Calculated properties

BaNiN (Pnma)
functional: DFT-r2SCAN
theoretical density: 5.86 g/cm3
energy relative to competing phases: -46 meV atom⁻¹
cohesive energy E$_c$: 4.42 eV/atom
electronic density of states at the Fermi level N(E$_F$): 0.12 per eV per atom

Bi1 Ti2(101) surface (I4/mmm), top layer a half-occupied layer of Ti, then Bi
functional: DFT-r2SCAN
surface energy: 1.38 J/m2

Ag2 Hg1 I2 S1 (Cmc2$_1$), p-type conduction
functional: HSE06 with spin–orbit coupling
600 K Seebeck coefficient when doped to 1e+18 carriers per cubic centimeter: 668 uV/K
600 K Seebeck coefficient when doped to 1e+19 carriers per cubic centimeter: 470 uV/K
600 K Seebeck coefficient when doped to 1e+20 carriers per cubic centimeter: 278 uV/K
600 K Seebeck coefficient when doped to 1e+21 carriers per cubic centimeter: 116 uV/K

Li3AmS3 (R-3)
functional: DFT-r2SCAN
volume per atom: 20.0 Å³ per atom

Ag1 Cu6 Ge1 (P$\bar{6}$m2)
functional: SCAN
remark: doubtful: it includes the strain energy of another functional's geometry
E$_f$: 0.02 eV/atom

Au1 Bi2 Ga1 (R3m), pressurized to 6 GPa
functional: r²SCAN+D4
electronic density of states near the Fermi level (within about 0.2 eV): 0.376 states/eV per atom
mean magnitude of the group velocity on the Fermi surface: 7.722 10⁵ m/s

In3 Pt2 (P$\bar{3}$m1)
functional: DFT-r2SCAN
unscreened plasma frequency ω$_p$ from the r²SCAN functional: 5.40 eV
ρ(300 K) for 8 nm × 8 nm wire from r2SCAN: 23.7 uOhm cm
ρ$_{ph}$(77 K) from Ziman's formula with r2SCAN: 1.90 uOhm cm
r2SCAN Drude scattering time τ at 300 K: 18.4 fs
r2SCAN relative temperature coefficient of the electron-phonon resistivity, d(ln ρ)/dT, at 300 K: 0.344 % per K
r2SCAN electrical resistivity anisotropy ratio (max/min): 1.86

indium (P6$_3$/mmc)
functional: DFT (LDA)
electronic density of states near the Fermi level (within about 0.2 eV): 0.400 states/eV per atom

cobalt hydroxychloride (C2/m)
functional: r²SCAN+U
net spin moment: 0.33 μB per atom

D8₈ Mn$_5$Si$_3$
functional: DFT-r2SCAN
maximum magnetic moment on an individual atom: 3.25 μ_B
J$_s$: 1.62 T
abs((N_↑ − N_↓)/(N_↑ + N_↓)) at E$_F$: 8 %
energy by which FM order is favored over the best competing order: 88 meV per magnetic atom
experiment: ordered moment 2.3 μB (for Mn, the largest of the sites' moments)

Al1 Ga2 Mn5 (I4/mmm)
functional: DFT-r2SCAN
modulus of rigidity: 62 GPa

BaSr2Y6O12 (P-6)
functional: DFT-r2SCAN
remark: signs depend on the cell's orientation
ionic part of the EO coefficient r$_{22}$: 0.51 pm/V
ionic part of the EO coefficient r$_{11}$: -0.04 pm/V

O12 Sr3 Ta4(100) surface (Im$\bar{3}$), top layer 2 O, then Ta$_4$O$_4$ and, on the other side, top layer Sr$_3$O$_4$, then 2 O
functional: DFT-r2SCAN
mean E$_{surf}$: 1.25 J/m2
mean surface stress (f$_{xx}$ + f$_{yy}$)/2 (tension positive): 1.8 N/m

Al3 Co2 Cu1 (P4/mmm), +1.5% (100) biaxial strain
functional: DFT-r2SCAN
volume per atom: 12.0 Å³ per atom

Cu5 Ga1 Zn4 (P4/mmm)
functional: DFT-r2SCAN
average QTAIM atomic volume of Cu: 12.7 Å³
average QTAIM atomic volume of Zn: 12.2 Å³
average QTAIM atomic volume of Ga: 13.6 Å³

Bi1 S1 Te1 (C2/m)
functional: r²SCAN+rVV10
plasma energy: 0.78 eV
Fermi-surface rms average of v$_F$: 4.19 ×10⁵ m/s
resistivity–mean free path product (ρλ): 384 ×10⁻¹⁶ Ω m²
min. plasma freq.: 0.32 eV
maximum plasma frequency: 1.19 eV
resistivity–mean free path product along the best axis: 193 ×10⁻¹⁶ Ω m²

OsCd2H6 (Fm-3m)
functional: r²SCAN shifted to the HSE06 gap
energy at which direct absorption first reaches 10 per micrometre: 4.09 eV
absorption coefficient at 589 nm from direct transitions: 0.00 per μm
ideal PCE at 0.5 μm absorber thickness (direct transitions only): 0.0 %

O4 Re1 Sr1 (I4$_1$/a)
functional: DFT-r2SCAN
modulus of rigidity: 34 GPa
E-modulus: 88 GPa

CdRhF5 (C2/c)
functional: DFT-r2SCAN
E$_{hull}$: 51 meV atom⁻¹
cohesive energy E$_c$: 3.61 eV/atom
theoretical density: 5.14 g/cm3

O3 Tl4 (P2$_1$/m), p-type conduction
functional: r²SCAN with spin–orbit coupling
remark: The undoped crystal's own electrons and holes change the coefficient by 10 μV/K or more up to 10¹⁸ per cm³ at 900 K, and the second set's often at heavier doping and lower temperature too. Those values hang on the gap, and on giving electrons and holes the same relaxation time. r2SCAN usually makes a gap too narrow. HSE06 gives these bands a gap of 1.19 eV
300 K Seebeck coefficient when doped to 1e+18 carriers per cubic centimeter: 510 uV/K
300 K Seebeck coefficient when doped to 1e+19 carriers per cubic centimeter: 314 uV/K
300 K Seebeck coefficient when doped to 1e+20 carriers per cubic centimeter: 141 uV/K
300 K Seebeck coefficient when doped to 1e+21 carriers per cubic centimeter: 66 uV/K

potassium metaarsenate (P$\bar{1}$)
functional: DFT-r2SCAN
Frohlich constant for electrons: 4.27
electron polaron binding energy E$_p$: 153 meV
electron polaron mass: 1.7 mₑ
mean polar LO phonon energy: 34 meV

N1 Pd1 Sr1 (P4$_2$/mmc)
functional: DFT-r2SCAN
CIELAB lightness L*: 56
colour parameter a*: 12
colour coordinate b*: 2
CIE 1976 a,b chroma: 12

In1 La1 Se3 (Pnma)
functional: DFT-PBEsol
E$_f$: -1.23 eV/atom

dysprosium(III) oxide (Ia$\bar{3}$)
functional: DFT-r2SCAN
root-mean-square displacement of Dy along one axis at 0 K: 0.029 Å
root-mean-square displacement of O along one axis at 0 K: 0.054 Å

Mn1 O16 P4 Sb3 (Pm)
functional: r²SCAN+U
theoretical density: 4.16 g/cm3

Ho1 Rb1 Se2(10$\bar{1}$1) surface (R$\bar{3}$m), top layer a half-occupied layer of Rb, then Se
functional: r²SCAN+rVV10
surface energy: 0.63 J/m2

Ca2ThSi8O20 (I422)
functional: DFT-r2SCAN
CBM effective mass: 0.55 mₑ

GaSi3C3N (Pm), electrons
functional: HSE06 with spin–orbit coupling
600 K Seebeck coefficient when doped to 1e+18 carriers per cubic centimeter: -532 uV/K
600 K Seebeck coefficient when doped to 1e+19 carriers per cubic centimeter: -335 uV/K
600 K Seebeck coefficient when doped to 1e+20 carriers per cubic centimeter: -154 uV/K
600 K Seebeck coefficient when doped to 1e+21 carriers per cubic centimeter: -65 uV/K

manganese monoxide (R$\bar{3}$m)
functional: DFT-r2SCAN
volume per atom: 10.8 Å³ per atom
experiment: MnO (Fm-3m): volume 10.96 Å³/atom (diffraction)

Mg3Y3Au2Cu (P-62m), (10-10) surface, 13.0 Å film
functional: DFT-r2SCAN
electronic density of states near the Fermi level (within about 0.2 eV): 0.788 states/eV per atom

TiMnSi2 (Pbam)
functional: DFT-r2SCAN
modulus of rigidity: 122 GPa
E-modulus: 290 GPa
Poisson coefficient: 0.19
theoretical density: 5.01 g/cm3
bulk modulus of elasticity: 155 GPa
universal anisotropy index A^U: 0.04

Rh7 Sc1 (Fm$\bar{3}$m)
functional: DFT-r2SCAN
principal EFG component V$_{zz}$ at the Sc site: 0.00 ×10²¹ V/m²